{"compound": "LiH2AsO4", "space_group": "Pna21", "method": "r2SCAN + spin-orbit coupling", "spin splitting of the valence band [meV]": 1, "spin-splitting energy ΔE (CB) [meV]": 0.00}
{"compound": "(112)-oriented Br₄CdZn surface", "space_group": "I4₁cd, no. 110", "method": "r2SCAN", "γ_surf [J/m2]": 0.16}
{"compound": "La₂RbSe₄Tl", "space_group": "P-6m2, no. 187", "system": "on the lattice of RbY2TlSe4", "method": "PBEsol", "lowest Γ-point phonon frequency excluding acoustic modes (imaginary reported as negative) [cm-1]": 40.93, "average electronic part of the relative permittivity": 7.244, "isotropically averaged refractive index n(λ → ∞)": 2.691, "refractive index difference n_e − n_o": -0.157}
{"compound": "As₃PSn₂Zn₂", "space_group": "C2, no. 5", "method": "r2SCAN+rVV10", "highest phonon frequency ω_max [cm-1]": 336, "highest Γ-point LO phonon wavenumber [cm-1]": 336, "arithmetic mean of the phonon frequencies [cm-1]": 174, "Θ_D from the first moment of the phonon DOS [K]": 335, "largest frequency gap in the phonon band structure [cm-1]": 75, "energy of zero-point lattice vibrations [meV atom⁻¹]": 32.4}
{"compound": "lanthanum oxybromide", "space_group": "P4/nmm, no. 129", "system": "at 300 K", "method": "r2SCAN", "lattice thermal conductivity along the a axis within a single 100 nm grain [W/(m·K)]": 5.2, "lattice thermal conductivity along the b axis within a single 100 nm grain [W/(m·K)]": 5.2, "phonon thermal conductivity in the c direction inside one 100 nm grain [W/(m·K)]": 1.5}
{"compound": "AlAsO4", "space_group": "P3121", "system": "(10-10) surface, ending in half a plane of AlAs over 2 O, from the bulk band edges", "method": "HSE06", "surface IP [eV]": 9.35}
{"compound": "NiCr2O4", "space_group": "Fd-3m", "method": "LAK", "second-order elastic constant C33 [GPa]": 256, "second-order elastic constant C44 [GPa]": 85.6, "second-order elastic constant C66 [GPa]": 85.6, "experiment": "C44 83.5 GPa (spinel)"}
{"compound": "CaSb2H2F14", "space_group": "P21/c", "method": "r2SCAN", "volume per atom [Å³/atom]": 14.1, "experiment": "volume 14.18 Å³/atom (diffraction)"}
{"compound": "Nb₁₄TiV", "space_group": "P4/mmm, no. 123", "method": "r2SCAN", "theoretical band-gap energy [eV]": 0.00}
{"compound": "AuBr₈Mn₂", "space_group": "C2/m, no. 12", "method": "r2SCAN+U+rVV10", "total magnetic moment per atom [μB per atom]": 0.82}
{"compound": "SrAu2F8", "space_group": "P4/nnc", "method": "r2SCAN+rVV10", "interlayer sliding barrier [meV/Å²]": 0.33, "barrier height for layer gliding (at the higher-barrier gap where there are two) [meV/Å²]": 0.33}
{"compound": "BaF₉Pd₃", "space_group": "C222₁, no. 20", "method": "r2SCAN", "theoretical direct gap E_g^dir [eV]": 0.37}
{"compound": "(110)-oriented Ag₈MgSn₂ surface", "space_group": "C2/m, no. 12", "system": "3.9 Å film", "method": "HSE06", "remark": "doubtful: it includes the strain energy of another functional's geometry", "γ_surf [J/m2]": 0.84}
{"compound": "Tl2Ba2CuO6", "space_group": "Cmce", "method": "r2SCAN+U", "unsigned on-site spin magnetic moment (Cu, w/ SOC) [Bohr magnetons]": 0.56}
{"compound": "Ag₃PSe₄", "space_group": "Pmn2₁, no. 31", "system": "temperature: 300", "method": "PET-OMAD, anharmonic (SCPH), on a structure that the potential relaxed and DFT didn't", "MLIP-based SCPH lowest static phonon frequency of the superlattice at 300 K [cm-1]": 19, "lowest static phonon frequency among unit-cell-doubling modes at 300 K from SCPH using a machine-learning interatomic potential [cm-1]": 19, "SCPH anharmonicity parameter σ at T = 300 K with quantum nuclear motion, using a machine-learning interatomic potential": 0.33, "vibrational free energy at 300 K from SCPH with a machine-learned potential [meV atom⁻¹]": -50.3, "dynamical stabilization temperature (SCPH, machine-learned potential) [K]": 0.0, "lattice anharmonicity σ at 300 K (SCPH with a machine-learned force field, zero-point effects omitted)": 0.33}
{"compound": "Ru₄ScTa₃", "space_group": "Pmmm, no. 47", "method": "r2SCAN", "real part of the dielectric function at 633 nm": 15, "imaginary relative permittivity (2nk) at 633 nm": 20}
{"compound": "Co₂Hf₅In₄", "space_group": "Pbam, no. 55", "method": "r2SCAN", "density of states at the Fermi level [per eV per atom]": 0.21}
{"compound": "lanthanum oxysulfate", "space_group": "C2/c, no. 15", "system": "F_O, site 8f at 0.25 0.49 0.62", "method": "r2SCAN with HSE06 band edges", "ε(0/+1) − E_v [eV]": 5.77, "E_c − ε(0/+1) [eV]": 1.02, "ε(-1/0) − E_v [eV]": 6.26, "E_c − ε(-1/0) [eV]": 0.53}
{"compound": "FeIr₃", "space_group": "I4/mmm, no. 139", "method": "HSE06", "total magnetic moment per atom [μB per atom]": 0.97}
{"compound": "Ga₂OSc₂Y₂", "space_group": "I4/mmm, no. 139", "method": "r2SCAN", "single-crystal elastic constant C11 [GPa]": 186, "single-crystal elastic constant C12 [GPa]": 58.8, "single-crystal elastic constant C13 [GPa]": 36.9, "single-crystal elastic constant C33 [GPa]": 153, "single-crystal elastic constant C44 [GPa]": 53.1, "single-crystal elastic constant C66 [GPa]": 86.6}
{"compound": "beta′-NbRu", "method": "r2SCAN", "remark": "elastically unstable", "crystallographic density D_x [g/cm3]": 10.2}
{"compound": "BaGeHfO₅", "space_group": "C2/c, no. 15", "method": "HSE06", "theoretical direct gap E_g^dir [eV]": 5.37, "theoretical fundamental gap including spin–orbit effects [eV]": 5.35, "theoretical minimum vertical band gap in the presence of SOC [eV]": 5.36}
{"compound": "Rb2PbCl6", "space_group": "Fm-3m", "method": "r2SCAN + spin-orbit coupling", "Seebeck coefficient at zero doping and 900 K with 1/τ(E) ∝ DOS(E) [uV/K]": -799}
{"compound": "AgC₅O₃NH₄S", "space_group": "C2, no. 5", "system": "valence-band holes", "method": "HSE06 + spin-orbit coupling", "remark": "The holes are so heavy that they may hop rather than move in bands, which the calculation assumes", "max. power factor/τ (T = 300 K) [×10¹⁰ W/(m K² s)]": 6.6, "max. power factor/τ (T = 600 K) [×10¹⁰ W/(m K² s)]": 6.8, "max. power factor/τ (T = 900 K) [×10¹⁰ W/(m K² s)]": 7.4}